Simulation summary

HSE06 gives Nb substituting for Si (site 1 of 2) in two-layer pseudowollastonite (CaSiO3) (space group C2/c) (1 in 6) (remark: doubtful: two programs disagree under PBEsol) a maximum spin magnetic moment on a single atom of 0.457 μ_B.

r2SCAN gives NdAsO₄(001) (space group I4₁/a) (8.6-Å-thick slab) a maximum spin magnetic moment on a single atom of 2.916 μ_B.

HSE06 predicts that CoCuP₂O₇ (space group C2) (at 8 GPa) has a maximum spin magnetic moment on a single atom of 2.725 μ_B.

HSE06 predicts that VS₂ (space group R3̄m) (lattice fixed to that of TaS₂) has a maximum spin magnetic moment on a single atom of 1.206 μ_B.

LDA+U predicts that ErCsS₂ (space group R3̄m) (under biaxial strain of +2.4% in the (0001) plane, other dimensions fixed) has a maximum spin magnetic moment on a single atom of 2.908 μ_B.

GAM gives PtNi₂F₈(001) (space group C2/m) (8.3-Å-thick slab) (remark: not the ground state) a maximum spin magnetic moment on a single atom of 1.652 μ_B.

GAM predicts that FeZn₂₆Se₂₇ (space group F4̄3m) has a maximum spin magnetic moment on a single atom of 3.346 μ_B.

r2SCAN+D3(BJ) predicts that OsLi₂Cl₆ (space group R3̄) has a maximum spin magnetic moment on a single atom of 1.313 μ_B.

PBEsol+SOC gives TbBa₂SbO₆(110) (space group Fm3̄m) (6.0-Å-thick slab) a maximum spin magnetic moment on a single atom of 5.699 μ_B and a maximum absolute site-resolved orbital moment m_orb of 1.323 μ_B.

EV93 predicts that Sr2UMnO6 (space group Fm-3m) has a maximum spin magnetic moment on a single atom of 3.669 μ_B.

AK13 predicts that Ru substituting for Zn in ZnO (space group F-43m) (1 in 16) has a maximum spin magnetic moment on a single atom of 3.081 μ_B.

HSE06 gives SrNi2ZnF8 (space group Cmmm) a maximum spin magnetic moment on a single atom of 1.805 μ_B.

BEEF-vdW predicts that MnCa₂Br₆ (space group P3̄1m) has a maximum spin magnetic moment on a single atom of 4.457 μ_B.

rSCAN predicts that SrBiFeNbO6 (space group R3) (-0.75% biaxial strain in the (0001) plane) has a maximum spin magnetic moment on a single atom of 3.636 μ_B.

HSE06 gives CoBa₃N₂O (space group P4/mmm) a maximum spin magnetic moment on a single atom of 2.308 μ_B.

r2SCAN+rVV10 gives ilmenite TiNiO₃ (remark: not the ground state) a maximum spin magnetic moment on a single atom of 1.665 μ_B. In experiments on TiNiO3 (R-3), the ordered moment is 2.2 μB (trigonal, for Ni, 4.2 K).

HISS predicts that AlNdH₆(112̄0) (space group R3̄m) (6.3-Å-thick slab) has a maximum spin magnetic moment on a single atom of 2.870 μ_B.

HSE06 gives MnMoO4 (space group C2/c) (remark: not the ground state) a maximum spin magnetic moment on a single atom of 4.319 μ_B.

LDA predicts that Fe₂CdO₄ (space group Imma) has a maximum spin magnetic moment on a single atom of 3.584 μ_B.

HSE03 gives Fe₂N (space group P3̄1m) a maximum spin magnetic moment on a single atom of 3.079 μ_B. Measurements on Fe2N (Pbcn) find an ordered moment of 0.06 μB (for Fe, average moment per Fe).

HSE06 predicts that SnMn₂CdO₆ (space group R3) (lattice fixed to that of ZnMn₂SnO₆) has a maximum spin magnetic moment on a single atom of 4.266 μ_B.

PBEsol predicts that TiCuCaH₆ (space group F4̄3m) has a maximum spin magnetic moment on a single atom of 0.686 μ_B.

SOGGA gives a film, in (101̄0) orientation, of CrLiRb₂I₆ (ca. 14 Å thick, in the ordered crystal's own setting, outermost I sites occupied by Br) a maximum spin magnetic moment on a single atom of 2.966 μ_B.

r2SCAN predicts that FeTl₂Se₂ (space group Ibam) (lattice fixed to that of K₂FeSe₂) has a maximum spin magnetic moment on a single atom of 3.407 μ_B.